First-principles data

According to PW91, Ti₃YN₄ (space group #221) has an electronic DOS in a window of about ±0.4 eV centered on the Fermi energy of 0.410 states/eV per atom.

According to PBEsol, zinc-blende ZnS (at p = 12 GPa) has a calculated energy band gap of 2.61 eV. In the lab, ZnS (β, F-43m) at ambient pressure shows a band gap of 3.6 eV (0 K).

At the r²SCAN's bands with HSE06+D3's correction to the gap (without spin-orbit coupling) level, SnS₂ (space group #7) (temperature: 300, carriers: holes, doping: 19) shows a calculated band gap of the band structure used of 1.46 eV.

According to PBE, AlCuS₂ (space group #62) has an atomic volume of 21.9 Å³ per atom. As measured, AlCuS2 (I-42d) has a volume of 18.57 Å³/atom (diffraction).

According to PBE+D3(BJ), HgCdPCl (space group #25) (+2.4% biaxial strain parallel to (010)) (remark: doubtful) has an orientationally averaged effective hole mass (harmonic average) of 0.521 m₀.

According to r²SCAN, Sr₃N₂Te (space group #11) has a mass density of 4.57 g cm⁻³, a formation energy with respect to competing phases of 131 meV atom⁻¹, a cohesive energy of 3.91 eV/atom and a Fermi-level density of states of 0.23 per eV per atom.

According to r²SCAN, ordered K₁.₅Na₀.₅BeF₄ (space group #164) has a calculated min. direct gap of 8.01 eV.

According to PBEsol, PCl₅ (space group #215) (compare: elements) has a volume V from the PBE functional revised for solids (PBEsol) of 29.51 Å³ per atom and a formation energy calculated with the PBEsol functional of -0.682 eV/atom. Experimentally, PCl5 (P4/n) has a formation enthalpy of -106 kcal/mol (relative to white phosphorus).

According to PBEsol, KLuS2 (space group R-3m) has a low-frequency dielectric constant of 12.1.

According to r²SCAN, NiNbP (space group #62) has an energy width of the hyperbolic regime of 0.00 eV, a chroma C* of 1, a CIE L* of 76, an a* of 1, a yellowness (b*) of 0.00 and a smallest principal plasma frequency ħω_p of 2.14 eV.

At the r²SCAN level, Ni₂MnMg₃ (space group #227) (remark: the magnetic order is undecided) shows a net magnetic moment μ of 0.65 Bohr magnetons per atom.

At the r²SCAN+U level, FeF₃ (space group #155) shows an atomic volume of 14.5 Å³ per atom. In the lab, FeF3 (R-3c) shows a volume of 12.98 Å³/atom (diffraction).

At the rev-vdW-DF2 level, As₂Te₃ (space group #1) shows a net magnetic moment μ of 0.00 Bohr magnetons per atom.

According to PBE, μ-Co₆Nb₇ has an electronic DOS in a window of about ±0.4 eV centered on the Fermi energy of 1.056 states/eV per atom.

According to r²SCAN, Co6RhIr (space group Fm-3m) has a mass density of 11.24 g cm⁻³, a cohesive energy of 5.11 eV/atom and a Fermi-level density of states of 0.76 per eV per atom.

At the isotropic Eliashberg theory in PBEsol level, Al₃La (space group #221) shows an isotropic Migdal–Eliashberg critical temperature of 0.6 K.

At the HSE06+D3 level, NH₄GaH₃Br (space group #186) shows a calculated energy band gap of 5.33 eV.

At the r²SCAN level, BiTeI (space group #156) shows a mass density of 6.32 g cm⁻³, a formation energy with respect to competing phases of -33 meV atom⁻¹ and a cohesive energy of 2.36 eV/atom. Experiment gives it a density of 6.91 g/cm³ (experimental density).

According to r²SCAN, LiSrSb (space group P63/mmc) has a clamped-ion permittivity ε∞ computed with the r2SCAN functional of 8.39.

According to r²SCAN, ternary skutterudite Ge3Ir2S3 (space group R-3) has an atomic volume of 18.1 Å³ per atom.

At the rSCAN level, ordered Mg₀.₅Zn₀.₅Se (space group #156) shows an atomic volume of 24.4 Å³ per atom.

According to PBEsol with the coupling to phonons, Sc2CuAl3 (space group R-3m) has a γ of 13.47 mJ/(mol K²).

According to PBEsol with the coupling to phonons, Nb₂CN (space group #166) has a γ of 4.99 mJ/(mol K²).

At the r²SCAN level, KSbB₂O₆ (space group #148) (temperature: 300) shows a four-phonon scattering rate of heat-carrying phonons normalized to their total rate at room temperature (Boltzmann equation, r2SCAN functional) of 9 % and a thermal-conductivity-weighted median phonon mean free path at room temperature from r2SCAN BTE calculations of 42.0 nm.

At the r²SCAN level, BiPd₂BaSb (space group #129) shows a calculated energy band gap of 0.00 eV.

According to r²SCAN, Mn5Au3Ga (space group Amm2) has a mass density of 10.95 g cm⁻³, a formation energy with respect to competing phases of 24 meV atom⁻¹, a cohesive energy of 3.55 eV/atom and a Fermi-level density of states of 0.25 per eV per atom.

At the MACE-MPA-0 (machine-learned potential) level, InB₃N₄ (space group #215) (+0.75% biaxial strain parallel to (001)) shows a strain energy of 1.121 meV atom⁻¹ and an avg. in-plane stress (+ = tension) of 2.949 GPa.

At the r²SCAN+rVV10 level, ZnTl₂SiSe₄ (space group #82) shows a mass density of 6.31 g cm⁻³, a formation energy with respect to competing phases of 53 meV atom⁻¹ and a cohesive energy of 3.32 eV/atom.

At the rev-vdW-DF2 level, BAs (space group P63/mmc) (remark: doubtful) shows an E_f of 0.42 eV/atom.

According to PBE, Ni₃CoMg₂ (space group #194) has a mass density of 5.94 g cm⁻³, a formation energy with respect to competing phases of 10 meV atom⁻¹, a cohesive energy of 3.88 eV/atom and a Fermi-level density of states of 0.72 per eV per atom.

At the r²SCAN level, HfOF₂ (space group #152) shows a calculated energy band gap of 5.85 eV.

At the PBE level, pyrite-type RhTe₂ shows a modulus of elasticity in shear of 49.4 GPa and a Young modulus of 127 GPa.